{"formula": "C9H7NO2 (P21, 38 atoms per cell, 294 K, diffraction)", "source": "measured", "cell volume [Å³]": 397.4}
{"formula": "PrMo6Se8 (rhombohedral, R-3, 45 atoms per cell, hexagonal axes)", "source": "measured", "cell volume [Å³]": 928.9}
{"formula": "CaAsH3O5 (Pbcn, Z = 8, diffraction)", "source": "measured", "cell volume [Å³]": 885.4}
{"formula": "CoFe2O4 (spinel, Fd-3m, 56 atoms per cell, powder, fine-grained, crystallites about 60 nm)", "source": "measured", "cell volume [Å³]": 590.8}
{"formula": "La2O3 (Ia-3, Z = 16, powder)", "source": "measured", "cell volume [Å³]": 1482}
{"formula": "OsN2 (Pnnm, Z = 2, synchrotron powder XRD at ambient pressure)", "source": "measured", "cell volume [Å³]": 54.66}
{"formula": "ZnS (hexagonal, P63mc, 4 atoms per cell, 299 K)", "source": "measured", "cell volume [Å³]": 79.22}
{"formula": "PdO (tetragonal, P42/mmc, 4 atoms per cell, 693 K)", "source": "measured", "cell volume [Å³]": 50.03}
{"formula": "CuBr (γ, zinc blende, F-43m, Z = 4, 298 K)", "source": "measured", "cell volume [Å³]": 184.8}
{"formula": "Ba2BiSbO6 (C2/m, 20 atoms per cell, diffraction)", "source": "measured", "cell volume [Å³]": 310.7}
{"formula": "SiC (4H, P63mc, 8 atoms per cell)", "source": "measured", "cell volume [Å³]": 82.33}
{"formula": "Ar (fcc, Fm-3m, 4 atoms per cell, 34 K)", "source": "measured", "cell volume [Å³]": 150.6}
{"formula": "Ba2SnO4 (I4/mmm, Z = 2)", "source": "measured", "cell volume [Å³]": 226.3}
{"formula": "CuH14C5Br4N2 (P212121, 104 atoms per cell, 298 K, diffraction)", "source": "measured", "cell volume [Å³]": 1355}
{"formula": "K5CeNi2N12O24 (Pn-3, 88 atoms per cell, diffraction)", "source": "measured", "cell volume [Å³]": 1178}
{"formula": "SnSb2Te4 (trigonal, R-3m, hexagonal axes, 21 atoms per cell, XRD)", "source": "measured", "cell volume [Å³]": 664}
{"formula": "Mn4Al11 (P-1, 15 atoms per cell, diffraction)", "source": "measured", "cell volume [Å³]": 216.8}
{"formula": "CeAl3 (P63/mmc, Z = 2, powder, X-ray diffraction)", "source": "measured", "cell volume [Å³]": 171}
{"formula": "NiH10C4N2Cl2O2 (P21/c, 42 atoms per cell, 150 K, diffraction)", "source": "measured", "cell volume [Å³]": 486}
{"formula": "C8H10O3 (P21, 42 atoms per cell, 200 K, diffraction)", "source": "measured", "cell volume [Å³]": 385.5}
{"formula": "Ir3Nb (L1_2, Pm-3m, Z = 1)", "source": "measured", "cell volume [Å³]": 58.86}
{"formula": "Sc3Ga6Fe2 (Pnma, 44 atoms per cell, diffraction)", "source": "measured", "cell volume [Å³]": 711.9}
{"formula": "LiMn2O4 (spinel, Fd-3m, 56 atoms per cell)", "source": "measured", "cell volume [Å³]": 559.7}
{"formula": "FeBP2H5NO9 (P21/c, Z = 4, 293 K, diffraction)", "source": "measured", "cell volume [Å³]": 737}
{"formula": "CaCuSi4O10 (P4/ncc, 64 atoms per cell, 298 K, diffraction)", "source": "measured", "cell volume [Å³]": 805.8}
{"formula": "EuNiGe3 (I4mm, 10 atoms per cell, powder X-ray diffraction)", "source": "measured", "cell volume [Å³]": 186.2}
{"formula": "Co2Zr (C15, Fd-3m, 24 atoms per cell)", "source": "measured", "cell volume [Å³]": 332.7}
{"formula": "Y2CBr2 (P-3m1, Z = 1, powder XRD)", "source": "measured", "cell volume [Å³]": 118.1}
{"formula": "Al3Pt2 (Ni2Al3 type, P-3m1, 5 atoms per cell, powder XRD with LaB6 standard)", "source": "measured", "cell volume [Å³]": 79.27}
{"formula": "K3ScP2O8 (P-3, 42 atoms per cell, 293 K, diffraction)", "source": "measured", "cell volume [Å³]": 587.5}
{"formula": "FeCr2S4 (daubreelite, Fd-3m, Z = 8, powder)", "source": "measured", "cell volume [Å³]": 994.3}
{"formula": "CaMn2As2 (P-3m1, Z = 1, X-ray diffraction)", "source": "measured", "cell volume [Å³]": 109.4}